{"formula": "Sr₂Al₆O₁₁", "sg": "Pnnm, No. 58", "xc": "HSE06", "theoretical band gap [eV]": 5.9}
{"formula": "V2O5", "sg": "Fdd2", "xc": "r²SCAN", "volume [Å³ per atom]": 20, "lab value": "V2O5 (Pmmn): volume = 12.80 Å³/atom (292 K, diffraction)"}
{"formula": "Ba₂TiMnSe₆", "sg": "P3̄m1, No. 164", "xc": "r²SCAN", "remark": "not the ground state", "lowest optical phonon at the zone centre (negative if imaginary) [cm⁻¹]": 28.50}
{"formula": "Y₂ZrIr₃", "sg": "P6₃/mmc, No. 194", "xc": "r²SCAN", "reflectance (450 nm) [%]": 49, "reflectance (550 nm) [%]": 53, "reflectance (633 nm) [%]": 57, "reflectance (650 nm) [%]": 58}
{"formula": "Ag₂ZnSnTe₄", "sg": "I4̄, No. 82", "case": "temperature: 300", "xc": "Boltzmann equation in PET-MAD, on a structure that the potential relaxed and DFT didn't", "mean lattice thermal conductivity at 300 K by the Boltzmann equation in a learned potential [W/(m K)]": 1.93, "lattice thermal conductivity in its best direction at 300 K by the Boltzmann equation in a learned potential [W/(m K)]": 1.94, "lattice thermal conductivity in its worst direction at 300 K by the Boltzmann equation in a learned potential [W/(m K)]": 1.91, "ratio of the best direction's lattice thermal conductivity to the worst's at 300 K by the Boltzmann equation in a learned potential": 1.02, "mean lattice thermal conductivity with one isotope of each element at 300 K by the Boltzmann equation in a learned potential [W/(m K)]": 1.94, "mean width of the phonons, as a share of their frequency, at 300 K by the Boltzmann equation in a learned potential [%]": 3.12}
{"formula": "rhombohedral potassium niobate", "case": "+1.5% [11̄00] uniaxial strain", "xc": "PET-OMat-S (machine-learned potential)", "volume [Å³ per atom]": 14, "lab value": "unstrained KNbO3 (P4mm): volume = 12.98 Å³/atom (diffraction)"}
{"formula": "Y₂FeSn₄", "sg": "Amm2, No. 38", "xc": "r²SCAN", "log moment slope with log volume": 1.10, "hydrostatic bulk modulus [GPa]": 66.3}
{"formula": "CrRh₅", "sg": "Cmmm, No. 65", "xc": "r²SCAN", "log moment slope with log volume": 2.85, "hydrostatic bulk modulus [GPa]": 241}
{"formula": "tin(II) oxalate (203̄)", "sg": "C2/c, No. 15", "case": "O termination above C, from the bulk band edges", "xc": "r2SCAN+rVV10", "surface electron affinity [eV]": 3.7}
{"formula": "CsK₂TeCl", "sg": "Cmcm, No. 63", "xc": "HSE06", "theoretical least direct gap [eV]": 2.64, "theoretical band gap with spin-orbit coupling [eV]": 2.55, "theoretical least direct gap with spin-orbit coupling [eV]": 2.55}
{"formula": "GeMoO₄ (101̄)", "sg": "P2/c, No. 13", "xc": "r2SCAN+U", "surface energy [J/m²]": 1.4}
{"formula": "CaZn2O3", "sg": "Immm", "case": "at 15 GPa", "xc": "PBEsol", "volume [Å³ per atom]": 10}